We ran HSE06+D3(BJ) on PtS2Cl6 (space group P-1) (at 2 GPa) and found that its CBM effective mass is 0.73 m_e. When MgNiO2 (space group Fd-3m) is calculated with r2SCAN+U, the calculated density is 5.18 g/cm^3 and the decomposition energy (negative if stable) is 17 meV atom⁻¹. When the (001) surface of Pd6Au5Al (space group Immm) (12.4 Å film) is calculated with r2SCAN meta-GGA, the average DOS within approximately ±0.2 eV of the Fermi level is 0.346 states/eV per atom. When tristrontium tungstate (space group C2/m) is calculated with r2SCAN meta-GGA, the ΔEf is -2.97 eV/atom. We ran r2SCAN + SOC on Sr(AsF3)(AsF6)2 (space group P2_12_12_1) and found that its valence-band spin splitting is 2 meV and its conduction band spin-splitting energy is 3 meV. When Ru(TeO3)2 (space group P2_1/c) is calculated with r2SCAN meta-GGA, the conduction-band effective mass 20° off the bc-plane normal is 12 m_e, the effective electron mass m*e (∥ [10−1]) is 17 m_e and the electron effective mass along the b axis is 21 m_e. When YMg2Cr3S8 (space group R-3m) (at 600 K) is calculated with r2SCAN meta-GGA, the frequency below which phonons contribute 50% of κL in 100 nm grains is 71 1/cm and the frequency below which phonons contribute 90% of κL in 100 nm grains is 208 1/cm. When Sc5Zr11HgB30Bi (space group P3m1) is calculated with r2SCAN meta-GGA, the Wulff-averaged surface energy is 0.81 J m-2, the surface area fraction of the dominant form on the equilibrium crystal shape is 82 %, the equilibrium crystal shape (ECS) flatness is 9.02 and the equilibrium crystal shape (ECS) elongation is 1. When Zr3Ge (space group P4_2/n) (at 600 K) is calculated with r2SCAN meta-GGA, the third-order force as a percentage of the second-order force for classical thermal displacements is 20, the four-phonon percentage of the total scattering rate of heat-carrying phonons is 8 and the tunnelling contribution as a percentage of thermal conductivity is 15. We ran DFT-LDA on LaAgSb (space group I41md) and found that its calculated bandgap energy is 0.00 eV. When Al2SiO5(101) covered by palladium(001) is calculated with r2SCAN+rVV10, the interfacial separation is 1.56 Å. We ran r2SCAN meta-GGA on monoclinic terbium(III) oxide (remark: 4f levels left out) and found that its pressure derivative of the band gap is 14.6 meV/GPa, its calculated V(dE_g/dV) is -2.24 eV, its calculated volume deformation potential of the minimum direct band gap is -1.93 eV and its bulk modulus of elasticity is 153 GPa. When it is measured, the bulk modulus is 133 GPa (powder, synchrotron XRD).